Computed values

compound	symmetry	system	method	remark	result	measured
Zn2FeV3O8	R-3m	-	r2SCAN+U	-	net magnetic moment 0.07 μB per atom	-
In₄P₆N₁₂S	Cm	-	DFT (r2SCAN)	-	strongest infrared line 985 cm-1; strongest infrared line's intensity 4029 km/mol; total infrared intensity 33645 km/mol; highest polar longitudinal frequency 1265 cm-1	-
IrCo₂Ti₆	Immm	-	DFT (r2SCAN)	-	electrons per atom (filled shells, Ti 3d) 2.9; band centre from the Fermi level (filled shells, Ti 3d) -1.78 eV; electrons per atom (filled shells, Co 3d) 7.9; band centre from the Fermi level (filled shells, Co 3d) -2.24 eV; electrons per atom (filled shells, Ir 5d) 7.9; band centre from the Fermi level (filled shells, Ir 5d) -3.57 eV	-
Mo₃SeBr₇	P3m1	-	r2SCAN+U+rVV10	-	energy above hull 11 meV/atom; density 4.98 g/cm³	-
MgCu4P2	P42/mnm	-1.6% biaxial strain in the (001) plane	DFT (r2SCAN)	-	lowest optical phonon at the zone centre (negative if imaginary) 78.31 cm⁻¹	-
Ru₆NbHf₅	Immm	-	DFT (r2SCAN)	-	theoretical band gap with spin-orbit coupling 0.00 eV	-
wurtzite InN	P63mc	+2.25% biaxial strain in the (0001) plane	WC	without LO-TO splitting	highest zone-center phonon frequency 541 cm⁻¹	InN (F-43m): highest zone-centre phonon 457 cm⁻¹ (film, Raman scattering)
Al₂Pt₂CoCrTi₂	Pmmm	-	AM05	-	theoretical band gap 0.00 eV	-
AlN(101̄0)/K(110) interface	-	-	r2SCAN+rVV10	-	spacing 2.41 Å	-
BeCd₄Te₅	I4̄	-	DFT (r2SCAN)	-	lattice thermal conductivity in its best direction at 300 K by the Boltzmann equation in r2SCAN 4.04 W/(m K)	-
Al₄Ga₂O₉	C2/m	neutral V_O center, O-rich	hybrid DFT (HSE06)	-	formation energy 4.24 eV	-
La5In2Sn2	Cmce	-	DFT (r2SCAN)	-	sizes of spin moments (with spin-orbit coupling, La) 0.11 μB; net spin moment (with spin-orbit coupling) 1.43 μB per formula unit	-
Bi₃Ag	R3̄m	-	r2SCAN+rVV10	-	density 10.45 g/cm³; energy above competing phases 128 meV/atom; cohesive energy 2.57 eV/atom; states at Fermi level 0.47 per eV per atom	-
AgAuO2	I4122	-	DFT (r2SCAN)	-	reflectance (450 nm) 21 %; reflectance (550 nm) 17 %; reflectance (633 nm) 29 %; reflectance (650 nm) 31 %	-
Nb₂Te₂Se	C2/m	-	DFT (LDA)	-	bulk modulus 87 GPa	-
Sr5Ca3Si4	Pm	holes	HSE06 + SOC	-	highest power factor over relaxation time (300 K) 8.9 ×10¹⁰ W/(m K² s); highest power factor over relaxation time (600 K) 20 ×10¹⁰ W/(m K² s); highest power factor over relaxation time (900 K) 27 ×10¹⁰ W/(m K² s)	-